Simulation summary

Bi2O2(TeO3) [Cm] / HSE06 with spin-orbit coupling / uniaxial spin fraction at the CB edge (HSE06): 58 % / conduction-band-edge spin splitting calculated with HSE06: 55 meV / HSE06 band gap including spin-orbit coupling: 2.74 eV / HSE06 share of the spin texture along one axis near the VBM: 86 % / VB-edge spin splitting Δv from HSE06: 4 meV / linear spin-splitting coefficient at the valence band maximum (HSE06): 0.09 eV Å; vs measured: Bi2O2(TeO3) (Aem2): band gap = 3.21 eV
thortveitite-type scandium disilicate / HSE06+BSE / Eb (lowest direct exciton): 1.167 eV / lowest optically allowed excitonic transition energy: 5.793 eV / refractive index n at 589 nm with electron-hole interaction: 1.906; vs measured: refractive index = 1.754 (at 589 nm, least principal value)
(101)-oriented BaPPd2Sb surface [I4/mmm], outermost layer a half-occupied layer of Pd, subsurface Ba / r2SCAN / work function φ: 3.05 eV
Pt4Ga3Ge5 [P-43m] / r2SCAN / formation energy: -0.44 eV/atom